Simulation summary

At the r2SCAN+rVV10 level, a NbN(10-10) [P-6m2]/Cu2HgSiTe4(001) [I-42m] junction (remark: this method failed a lab check: work of separation) shows a W_sep of 0.645 J m⁻².

According to DFT (r2SCAN), Cu6InO8 (Fm-3m) has a plasma frequency of 1.08 eV, a v_F,rms of 1.96 ×10⁵ m/s, a ρ_0λ product of 99.1 ×10⁻¹⁶ Ω m² and a degree of transport spin polarisation of -64 %.

At the DFT (r2SCAN) level, In15Mg4Sr (#123) shows a PDOS(E_F) of strontium 4d orbitals per eV per atom of Sr of 0.45, a PDOS(E_F) of indium 5s orbitals per eV per atom of In of 0.11 and a PDOS(E_F) of indium 5p orbitals per eV per atom of In of 0.33.

According to DFT (LDA), CdSn3Se4 (P4/mmm) has a theoretical E_gap of 0.00 eV.

According to DFT (r2SCAN), Be2CaN2 (#140) has an average volume per atom of 10.5 Å³/atom. Experiment gives it a volume of 10.64 Å³/atom (diffraction).

At the DFT (r2SCAN) level, Sr3MoO6 (P21/c) shows a static ε_r of 24.1.

According to HISS, the (010) surface of Bi3AsS3 (P21/m) (10.3 Å film) (remark: doubtful) has a theoretical E_gap of 0.52 eV.

At the r2SCAN+rVV10 level, InBiS (#12) shows a m*_e (∥ layers) of 0.14 m_0, an electron effective mass for density of states calculations of 0.25 m_0, an effective density of states in the conduction band at 300 K of 3.2e+18 cm^-3, an energy distance from the lowest conduction band to the next of 0.67 eV, a hole effective mass m_p* of 0.33 m_0 and a m_h* (∥ layers) of 0.22 m_0.

According to HSE06+D3(BJ), a 2D sheet of Pt3V2S3Se7 (#8) (thickness of 2 layers) (remark: doubtful) has a surface IP of 5.85 eV.

At the DFT (r2SCAN) level, Pt2LaSrGe4 (#38) shows a formation energy per atom of -0.90 eV atom⁻¹.

At the r2SCAN+U level, CrCsP2O7 (#14) shows a G-modulus of 49.4 GPa, a Young's modulus of 119 GPa, a Poisson's ratio of 0.21, a mass density of 3.88 g/cm³, a K of 68.0 GPa and a universal anisotropic index of 0.48.

According to DFT (r2SCAN), In6TlNa2 (#166) has a (ρλ)_max (worst transport axis) of 20.7 ×10⁻¹⁶ Ω m².

At the r2SCAN+rVV10 with HSE06 band edges level, Sn-site Co in SnCdCu2Te3S (#8) (remark: further charges may be stable) shows a (1−/2−) charge transition level above the VBM of 0.60 eV and a (1−/2−) charge transition level below the CBM of 0.12 eV.

At the r2SCAN+U shifted to the HSE06 gap level, MgGe4V8O16F8 (#1) shows a theoretical E_onset − E_g of 0.24 eV, a direct optical absorption onset E_onset at 10 μm⁻¹ of 1.94 eV and an ideal PCE at 0.5 μm absorber thickness (direct transitions only) of 22.4 %.

At the r2SCAN+rVV10 with HSE06 band edges level, the TiN(100) [Fm-3m]/Cs2PbCl6(100) [Fm-3m] contact (remark: this method failed a lab check: a barrier's change between two metals on one substrate) shows a Schottky barrier Φ_n of 0.541 eV and a Schottky barrier Φ_p of 1.88 eV.

At the r2SCAN+rVV10 level, YEr2K3S6 (#12) shows an a-axis hole mass m_h,a of 0.63 m_0, a hole effective mass along the b axis of 0.63 m_0 and an out-of-plane hole effective mass (⊥ ab) of 3.8 m_0.